Boltzmann equation in r²SCAN, with Sc's mass set to 88.9 gives YScH2O2 in P-4m2 (temperature: 300, mass of: Sc, mass: 88.9) a coherence fraction κC/(κP + κC) at 300 K from r2SCAN BTE calculations with one element's mass modified of 2.43 %, a 4-phonon to total scattering rate ratio τ_4ph⁻¹/τ_tot⁻¹ for heat-carrying modes with one element's mass rescaled (phonon BTE, r2SCAN, 300 K) of 5.6 %, a phonon MFP at 50% κL accumulation at 300 K from the r2SCAN BTE with the atomic mass of one element modified of 38.2 nm, a κL along a at 300 K (BTE, r2SCAN, one element's mass modified) of 10.03 W m-1 K-1, a phonon thermal conductivity along the b axis at T = 300 K from r²SCAN Boltzmann transport calculations with the mass of one atomic species modified of 10.03 W m-1 K-1 and a c-axis lattice thermal conductivity at 300 K from the Boltzmann transport equation in r2SCAN with the atomic mass of one element altered of 8.78 W m-1 K-1.
r2SCAN predicts that MgGa4Al in P-6m2 has an abs(CQ) for Al of 2.64 MHz and an Al NQR frequency ν_NQR (highest line) of 0.792 MHz.
r2SCAN gives Tl3AgF6 in C2/m a mean Bader basin volume V_Bader of Tl of 24.0 Å³, a mean Bader basin volume V_Bader of Ag of 18.4 Å³ and a mean Bader basin volume V_Bader of F of 14.6 Å³.
r2SCAN gives YPd6Au6 in Immm a number of electrons in occupied 4d states per Y atom of 1.8, a normalized first moment of the occupied Y 4d projected density of states about EF of -3.39 eV, a number of electrons in occupied 4d states per Pd atom of 9.4, a normalized first moment of the occupied Pd 4d projected density of states about EF of -2.54 eV, a number of electrons in occupied 5d states per Au atom of 9.7 and a normalized first moment of the occupied Au 5d projected density of states about EF of -4.11 eV.
r²SCAN+rVV10 gives the Sb2Te3 monolayer/Fe (110) interface (remark: the sheet didn't stay whole) an unrelaxed work of adhesion of 1.65 J/m2, a height of the monolayer above the substrate surface of 2.28 Å, a work function Φ of the contact of 5.03 eV and a vacuum-level shift ΔE_vac upon sheet adsorption of -0.701 eV.
r2SCAN predicts that tetragonal Nb3Ga2 in P4/mbm has an average volume per atom of 17 Å³/atom. Experiment gives it a volume of 16.77 Å³/atom (diffraction).
r2SCAN predicts that MgTi4Pt5 in P4/mmm has an average Bader charge of Mg of 1.60 e, an average Bader charge of Ti of 1.43 e and an average Bader charge of Pt of -1.47 e.
MACE-MPA-0 (machine-learned potential) gives rhombohedral Ta2Ti3Ni in R-3m a Voigt–Reuss–Hill shear modulus of 54.22 GPa, a VRH-averaged elastic modulus E of 143.5 GPa, an elastic modulus C11 of 193.9 GPa, an elastic modulus C12 of 75.60 GPa, an elastic modulus C13 of 116.5 GPa and an elastic modulus C33 of 243.1 GPa.
r²SCAN+rVV10 predicts that monoclinic Rb2VSe2S in C2/m has a calculated minimum direct energy gap of 0.99 eV.
BEEF-vdW predicts that NaClF6 in R-3m (remark: doubtful) has an electron band mass of 2.73 m0.
MACE-MPA-0 (machine-learned potential) gives AgCd2GaS4 in I-42m an average volume per atom of 24 Å³/atom. Measurements on AgCd2GaS4 (Pmn21) find a volume of 23.30 Å³/atom (293 K, diffraction).
HSE06 predicts that tetragonal Y3Co2Ga in P4/mmm has a wavenumber of the lowest-lying optical phonon at the Brillouin zone centre (negative if imaginary) of 83.93 cm-1.
WC predicts that a neutral missing lanthanum atom (site 3 of 3) in tetragonal La7Bi3N2 in I4/mmm (24-atom cell) has an electronic density of states near the Fermi level (within about 0.4 eV) of 0.705 states/eV per atom.
r²SCAN+rVV10 predicts that Pb2EuS3 in P-3m1 has a Fermi-level DOS projected onto Pb 6s orbitals (per eV per Pb atom) of 0.00, a Fermi-level DOS projected onto Pb 6p orbitals (per eV per Pb atom) of 0.003, a Fermi-level DOS projected onto Eu 5d orbitals (per eV per Eu atom) of 0.003, a Fermi-level DOS projected onto Eu 4f orbitals (per eV per Eu atom) of 0.34 and a Fermi-level DOS projected onto S 3p orbitals (per eV per S atom) of 0.003.
r²SCAN+rVV10 with HSE06 band edges gives substitutional fluorine on the oxygen site in α-PtO2 in P63mc (site 2a at 0 0 0.11) a ZPL energy for electron capture by the +1 charge state of 1.55 eV, a relaxation energy for electron capture in charge state +1 of 0.36 eV, a ⟨ħω⟩ (e⁻ capture, initial q = +1) of 41 meV, a HR factor S, lower limit (e⁻ capture, charge state +1) of 8.9, a classical electron capture barrier for charge state +1 of 0.97 eV and a peak emission energy Eem for electron capture at charge +1 (if radiative) of 1.19 eV.
optB88-vdW predicts that monoclinic W2Ti2Te5Se3 in Pm has an average volume per atom of 26 Å³/atom.